## AgN3O4 [No. 61]
DFT-r2SCAN results
bulk modulus K: 22 GPa

## KTa4C2N4 [No. 11]
DFT-r2SCAN results
bulk modulus K: 108 GPa

## Mg3SeS2 [No. 164]
r2SCAN+rVV10 results
bulk modulus K: 77 GPa

## RhIr4 [No. 166]
DFT-r2SCAN results
bulk modulus K: 360 GPa

## FeSbO3 [No. 62]
r2SCAN+U results
bulk modulus K: 154 GPa

## SrNi3 [No. 166]
SevenNet-0 (machine-learned potential) results
bulk modulus K: 65 GPa

## Hf9ZnSn2 [No. 123]
DFT-r2SCAN results
bulk modulus K: 113 GPa

## Ba2IrGa3 [No. 194]
DFT-r2SCAN results
bulk modulus K: 48 GPa

## RbLiO [No. 129]
DFT-PBEsol results
bulk modulus K: 10 GPa

## CsKBrI [No. 160]
DFT-PBEsol results
bulk modulus K: 12 GPa

## Dy2UC3 [No. 12]
DFT-r2SCAN results
bulk modulus K: 157 GPa

## BaYSe2F [No. 123]
DFT-PBEsol results
bulk modulus K: 60 GPa

## BaMgFe4O7 [No. 9]
r2SCAN+U results
bulk modulus K: 106 GPa

## Fe6Si [No. 166]
DFT-r2SCAN results
bulk modulus K: 164 GPa

## LaBaO2Br [No. 107], fixed LaPbO2Br cell
SevenNet-l3i5+D3(BJ) (machine-learned potential) results
bulk modulus K: 47 GPa

## RbC2O2 [C2/m]
DFT-r2SCAN results
bulk modulus K: 22 GPa

## Er(OH)2Cl [No. 11]
r2SCAN+rVV10 results
bulk modulus K: 64 GPa

## LaBS3 [No. 33]
DFT-r2SCAN results
bulk modulus K: 55 GPa

## hexagonal Dy(OH)3
DFT-r2SCAN results
bulk modulus K: 86 GPa

## LiZr2TaC2O2 [R-3m]
DFT-r2SCAN results
bulk modulus K: 167 GPa

## Li8Ti5Mn3Co8Ge8 [I-43m]
DFT-r2SCAN results
bulk modulus K: 135 GPa

## Ba2Ag2Ga [No. 12]
DFT-r2SCAN results
bulk modulus K: 28 GPa

## chalcopyrite CuAlS2 [I-42d]
DFT-r2SCAN results
bulk modulus K: 88 GPa
measured: bulk modulus = 99 GPa (300 K, X-ray diffraction under pressure)

## Ca8Mg2NiPt [Imm2]
DFT-r2SCAN results
bulk modulus K: 30 GPa